Computed values

Crystal; Space group; System; Method; Result; measured
Ta2Ru6B; Fm-3m; -; r²SCAN; "Ta-site V_zz 0.00 ×10²¹ V/m²; Ru-site V_zz -6.53 ×10²¹ V/m²; electric field gradient asymmetry η at the ruthenium nucleus 0.00; magnitude of the Ru quadrupole coupling constant 72.6 MHz; highest Ru NQR frequency 21.8 MHz; B-site V_zz 0.00 ×10²¹ V/m²"; -
Au₄Ga₃Sn; Pmm2; -; r²SCAN; "hyperbolic bandwidth 0.00 eV; avg. Im ε_inter for λ from 800 to 2500 nm 68"; -
RuIrZnSn; F-43m; -; r²SCAN; "plasma energy ħω_p 6.14 eV; Fermi-surface rms average of v_F 9.20 ×10⁵ m/s; product of electrical resistivity ρ and carrier mean free path λ 12.1 ×10⁻¹⁶ Ω m²"; -
MgSiO₃; R32; at 6 gigapascals; SCAN; mean atomic volume 8.4 Å³ per atom; MgSiO3 (Pbca) at ambient pressure: volume 10.40 Å³/atom (diffraction)